Computed values

Q: What does GGA-PBEsol give for MgAs2 (space group I4122)?
A: The volume is 23.7 Å³ per atom.

Task: estimate the GGA-PBEsol result for BGaTa4 (space group P4/mcc).
Answer: volume 15.0 Å³ per atom

Q: What does r²SCAN+rVV10 give for La3AuN (space group Pnma)?
A: The volume is 25.3 Å³ per atom.

Task: estimate the GGA-PBEsol result for Ag3AuTi3 (space group Cmmm) ((010) in-plane biaxial strain of -1.6%).
Answer: volume 16.2 Å³ per atom

Q: What does r2SCAN meta-GGA give for BeHg4S4Se (space group R3m)?
A: The volume is 24.2 Å³ per atom.

Task: estimate the EAM (force field) result for AgPt7 (space group R-3m).
Answer: volume 15.2 Å³ per atom

Task: estimate the PET-OMAD-S (machine-learned potential) result for Ag5Pd (space group P-62m).
Answer: volume 16.2 Å³ per atom

Q: What does r2SCAN meta-GGA give for Ir2S3 (space group Pbcn)?
A: The volume is 15.8 Å³ per atom.

Task: estimate the PET-OMat-S (machine-learned potential) result for Ca2PdPt (space group Fm-3m).
Answer: volume 21.7 Å³ per atom

Task: estimate the r2SCAN meta-GGA result for GaO6RuSr2 (space group Fm-3m) (remark: not the ground state).
Answer: volume 11.9 Å³ per atom

Task: estimate the r2SCAN meta-GGA result for Mn2Pd5Si (space group Pbam).
Answer: volume 14.5 Å³ per atom

Q: What does r2SCAN meta-GGA give for AlSn2Ti8 (space group C2/m)?
A: The volume is 17.9 Å³ per atom.

Q: What does r2SCAN meta-GGA give for Mg2MnTaN4 (space group P2/m)?
A: The volume is 10.1 Å³ per atom.

Task: estimate the r2SCAN meta-GGA result for O20Sn9Ti (space group C2/m).
Answer: volume 11.9 Å³ per atom

Q: What does MS2 give for Ru3Sn7 (space group Im-3m)?
A: The volume is 20.8 Å³ per atom.
In the lab, it shows a volume of 20.46 Å³/atom (293 K, diffraction).

Q: What does r2SCAN meta-GGA give for Hf2K2O5 (space group Pnna)?
A: The volume is 15.0 Å³ per atom.

Q: What does r2SCAN meta-GGA give for GePd4Sc3 (space group Im-3m)?
A: The volume is 17.1 Å³ per atom.

Q: What does r2SCAN meta-GGA give for ordered Hf0.75Zr0.25 (space group Pmm2)?
A: The volume is 22.6 Å³ per atom.

Q: What does PET-OMat-S (machine-learned potential) give for Cu3Ga2Ni3 (space group Pmmm) ((010) in-plane biaxial strain of -1.5%)?
A: The volume is 11.7 Å³ per atom.

Q: What does MACE-MPA-0 (machine-learned potential) give for Co5Ta3 (space group Cmmm) (pressure: 16 GPa)?
A: The volume is 12.4 Å³ per atom.

Q: What does rev-vdW-DF2 give for Li2S2Se2SiZn (space group C2)?
A: The volume is 21.2 Å³ per atom.

Q: What does r2SCAN meta-GGA give for MnS8Ta3 (space group P63mc)?
A: The volume is 20.3 Å³ per atom.

Task: estimate the r²SCAN+rVV10 result for Ba6Br3PSe2 (space group C2/m).
Answer: volume 35.8 Å³ per atom

Q: What does r²SCAN+SOC give for Ta6TiV (space group P4/mmm)?
A: The volume is 17.4 Å³ per atom.

Task: estimate the r2SCAN meta-GGA result for CsGe (space group I41/acd).
Answer: volume 39.0 Å³ per atom
When CsGe (P-43n) is measured, the volume is 39.77 Å³/atom (296 K, diffraction).

Q: What does r2SCAN meta-GGA give for Ti2SeS3 (space group P-3m1)?
A: The volume is 21.0 Å³ per atom.

Task: estimate the r²SCAN+D3(BJ) result for Si2H2Cl4 (space group P21/c) (at 2 GPa).
Answer: volume 19.7 Å³ per atom

Q: What does r2SCAN meta-GGA give for NdScGe (space group I4/mmm)?
A: The volume is 24.8 Å³ per atom.

Task: estimate the rVV10 result for Nb2Se8VW (space group Pmm2).
Answer: volume 22.2 Å³ per atom

Q: What does r²SCAN+D3(BJ) give for InGa2AlAs4 (space group Pmm2) (-1.6% biaxial strain in the (001) plane)?
A: The volume is 23.4 Å³ per atom.

Q: What does r2SCAN meta-GGA give for IK2O6Y (space group Fm-3m)?
A: The volume is 13.9 Å³ per atom.

Q: What does DFT-LDA give for inverse Heusler CoFe2Ge?
A: The volume is 10.8 Å³ per atom.